Simulation summary

r2SCAN meta-GGA run on MoTiC2 (P-3m1) finished: density of states within about 0.2 eV of the Fermi level = 0.403 states/eV per atom, mean Fermi velocity = 3.508 10⁵ m/s
PBE0@PBE run on MgCdTe2 (P3m1), +3% uniaxial strain along [11-20], other dimensions held finished: calculated band gap = 2.76 eV
PBEsol run on Si: the Si(001) surface with 1 B and 4 Cl added, structure acdfeb finished: energy from the start = 0.04 eV
r2SCAN meta-GGA run on Ni2BeH2 (I4/mmm) finished: density = 6.51 g/cm³, cohesive energy = 3.66 eV/atom, states at Fermi level = 0.309 per eV per atom
DFT (PBEsol) run on O3-NaScO2 (remark: doubtful; without LO-TO splitting) finished: highest zone-center phonon frequency = 531 cm⁻¹
r2SCAN+U run on Li4MnF8 (P2, #3) finished: density = 2.77 g/cm³, energy above competing phases = 60 meV/atom
r2SCAN meta-GGA run on Na2CaAu3 (P-3m1, #164) finished: volume = 22.0 Å³ per atom
DFT (PBE) run on hexagonal close-packed Ag, +1% biaxial strain in the (0001) plane finished: resistivity times mean free path, ρλ (in the basal plane) = 8.519 10⁻¹⁶ Ω m², resistivity times mean free path, ρλ (along c) = 8.936 10⁻¹⁶ Ω m², mean in-plane stress, positive in tension = 1.571 GPa
r2SCAN+rVV10 run on Ga3Al (Cm, #8) finished: volume = 19.1 Å³ per atom
DFT (PBEsol) run on rock-salt BaS finished: longitudinal speed of sound in a polycrystal = 4.281 km/s, transverse speed of sound in a polycrystal = 2.421 km/s, elastic Debye temperature = 253.2 K
r2SCAN meta-GGA run on CsSrVO4 (P212121) finished: net magnetic moment = 0.00 μB per atom
DFT (PBEsol) run on SrAl2Ga2 (P-3m1) finished: lowest optical phonon at the zone centre (negative if imaginary) = 95.72 cm⁻¹, resistivity from phonons at 300 K (in the basal plane) = 23.19 μΩ cm, resistivity from phonons at 300 K (along c) = 36.75 μΩ cm, electron-phonon coupling constant λ = 0.565, electrons' mean free path at 300 K = 6.033 nm
a learned potential, which relaxed it where DFT didn't run on TiMn2Ru3As3 (Amm2, #38) finished: volume, as a learned potential alone relaxes it = 14.75 Å³ per atom, formation energy, as a learned potential alone relaxes it = -0.473 eV per atom, energy above rivals, as a learned potential alone relaxes it = 23 meV per atom
r2SCAN meta-GGA run on SrMg2In2N4 (Cm, #8) finished: static dielectric constant = 18.6
r2SCAN+rVV10 run on AlReO2F4 (P4/mmm, #123) finished: formation energy = -2.85 eV per atom
PBE+D3(BJ) run on Sb2SeTe2 (R3m, #160), 2D sheet, 1 layer finished: cleavage energy = 0.48 J/m²
DFT (PBEsol) run on SrI2 (Fm-3m) finished: shear modulus (Hill average) = 8.08 GPa, Young's modulus (Hill average) = 21.87 GPa, elastic constant C11 = 52.92 GPa, elastic constant C12 = 10.79 GPa, elastic constant C44 = 3.70 GPa
a study of an altermagnet's splitting in HSE06 (with r2SCAN's k-mesh correction) run on ReSiO4 (I41md, #109) (remark: from a coarse k-mesh) finished: mean altermagnetic splitting in HSE06 = 0.143 eV
HSE06 hybrid DFT run on Na2PtBr6 (Fm-3m) finished: calculated least direct gap = 1.90 eV
DFT (PBEsol) run on cubic BaZrO3, vanadium incorporated on the Zr sublattice, 1 in 8 finished: net spin moment of the cell = 0.999 μB
DFT (PBEsol) run on LaLiSi3 (I4mm, #107) finished: lowest optical phonon at the zone centre (negative if imaginary) = -66.41 cm⁻¹
HSE06 hybrid DFT run on CaWO4 (F-43m, #216) finished: calculated least direct gap = 6.41 eV, density = 2.45 g/cm³ [observed: CaWO4 (I41/a): density 6060 kg/m³]
PET-OMat-S (machine-learned potential) run on TiHfCN (P4/mmm) finished: elastic constant C44 = 155.1 GPa, Poisson's ratio (Hill average) = 0.214, longitudinal speed of sound in a polycrystal = 7.098 km/s, transverse speed of sound in a polycrystal = 4.282 km/s, elastic Debye temperature = 632.7 K [observed: TiHfCN (alloy, Fm-3m): Poisson's ratio 0.21 (sound velocity)]
r2SCAN+D4 run on SbAs3TeS5 (P21) finished: energy above competing phases = 31 meV/atom
PBEsol+DMFT at 600 K run on alpha-TiBr3, double counting: following, kelvin: 600 finished: magnetic ions' share of the states at the poorer edge of the gap by DMFT, taken as 0 if there is no gap or a wide band sets it = 86 %
PET-OMAD-S (machine-learned potential) run on RhAl3 (Pm-3m) finished: longitudinal speed of sound in a polycrystal = 6.161 km/s, transverse speed of sound in a polycrystal = 3.066 km/s, elastic Debye temperature = 422.7 K
DFT (PBEsol) run on double perovskite Ba2ZnWO6, +1.2% uniaxial strain along [110] finished: static dielectric constant = 32.6 [observed: unstrained Ba2ZnWO6 (Fm-3m): static permittivity 28.1 (ceramic, at 8 GHz, sintered at 1340 C)]
HSE06 hybrid DFT run on Cs2LiAgPo2 (Pmma, #51) finished: calculated least direct gap = 1.44 eV, calculated band gap with spin-orbit coupling = 0.79 eV
r2SCAN meta-GGA run on Ca2ScAsO6 (R-3, #148) (remark: without LO-TO splitting) finished: highest zone-center phonon frequency = 805 cm⁻¹
r2SCAN+U run on LiMnFe2O4 (P-1, #2) finished: formation energy = -1.80 eV per atom
HSE06 hybrid DFT run on KBeF3 (Pbcm, #57) finished: calculated band gap = 9.71 eV
rev-vdW-DF2 run on (SO2)(Cl2) (P2/c) finished: formation energy = -0.71 eV per atom